Computed values

Within r²SCAN+rVV10, PaBr4 (space group I41/amd) (remark: has imaginary modes; without LO-TO splitting) is found to have a highest optical phonon frequency at Γ of 203 cm^-1. monoclinic NaSbS2 (space group C2/c, no. 15) (at 300 K) was studied in r2SCAN meta-GGA, where its lattice thermal conductivity κ_L in the a direction equals 1.6 W/mK, its κ_ph ∥ b equals 1.2 W/mK and its c-axis lattice thermal conductivity equals 1.8 W/mK. Within r²SCAN+U, Fr4MnCl6 (space group R-3c, no. 167) is found to have a formation energy of -2.05 eV atom⁻¹. Sc6Te3SeS2 (space group C2/m) was studied in HSE06 hybrid DFT, where its theoretical band gap equals 0.00 eV. Within HSE06 hybrid DFT, W3MoS8 (space group P-6m2, no. 187) is found to have a theoretical E_g (direct) of 1.87 eV, a bandgap calculated with spin–orbit coupling (SOC) of 1.28 eV and a theoretical minimum vertical band gap in the presence of SOC of 1.65 eV. As measured, Mo0.25W0.75S2 (alloy, P63/mmc) has a band gap of 2.27 eV (1 layer, 300 K, scanning tunnelling spectroscopy). Within r²SCAN shifted to the HSE06 gap, CsSr2IO6 (space group R3) is found to have a n_∞ of 1.75, an electronic contribution to the dielectric constant of 3.06, a refractive index at a wavelength of 589 nm of 1.77, a long-wavelength refractive-index anisotropy of 0.014, a refractive-index anisotropy at 589 nm of 0.015 and a reciprocal dispersive power of 44. PdSeO3 (space group C2/m, no. 12) was studied in r²SCAN+SOC (remark: The undoped crystal's own electrons and holes change the coefficient by 10 μV/K or more up to 10¹⁸ per cm³ at 600 K and up to 10¹⁹ at 900 K, and the second set's often at heavier doping and lower temperature too. Those values, of which some even have their sign reversed, hang on the gap, and on giving electrons and holes the same relaxation time. r2SCAN usually makes a gap too narrow. HSE06 gives these bands a gap of 2.18 eV), where its intrinsic conductivity normalised by the relaxation time τ at 600 K equals 0.011 ×10¹⁸ per Ω m s and its intrinsic conductivity normalised by the relaxation time τ at 900 K equals 0.18 ×10¹⁸ per Ω m s. K2Hg3IrO6 (space group C2/m, no. 12) was studied in r2SCAN meta-GGA, where its net magnetization equals 0.00 Bohr magnetons per atom. Within r²SCAN+U, Sr3Mn2O6 (space group I4/mmm, no. 139) is found to have a root-mean-square displacement of Sr along one axis at 298 K of 0.074 Å, a root-mean-square displacement of Mn along one axis at 298 K of 0.058 Å and a root-mean-square displacement of O along one axis at 298 K of 0.084 Å. Within r2SCAN meta-GGA, ErGa2 (space group P6/mmm, no. 191) is found to have a real part ε_1 of the complex permittivity for 633 nm light of 5.8 and a dielectric loss factor ε″ at 633 nm wavelength of 17. Within r²SCAN+rVV10, Zr3NbFe2 (space group P4/mmm) is found to have a density of states within about 0.2 eV of the Fermi energy of 0.635 states/eV per atom. TaNb5 (space group P-3m1, no. 164) was studied in r2SCAN meta-GGA, where its density of states within about 0.4 eV of the Fermi energy equals 1.347 states/eV per atom. VO2 (space group C2/c, no. 15) was studied in r²SCAN+U shifted to the HSE06 gap, where its n_c(589 nm) equals 2.55, its refractive index n_b at 589 nm equals 2.61 and its index of refraction for 589 nm light polarized perpendicular to the bc-plane equals 2.75. Measurements on VO2 (P21/c) find a refractive index of 2.51 (at 630 nm) and a refractive index of 2.76 (at 3400 nm). Within r2SCAN meta-GGA, Hf5Ge4 (space group Pnma, no. 62) is found to have a net magnetization of 0.00 Bohr magnetons per atom. The (001) facet of BiF3 (space group Pnma, no. 62) (F (out of 3 F) termination above 2 F (out of 3 F) and Bi) was studied in r2SCAN meta-GGA, where its surface energy equals 0.53 J m-2. YbPdAg4 (space group F-43m, no. 216) was studied in r2SCAN meta-GGA, where its lowest zone-centre optic mode frequency (negative when imaginary) equals 36.00 cm^-1.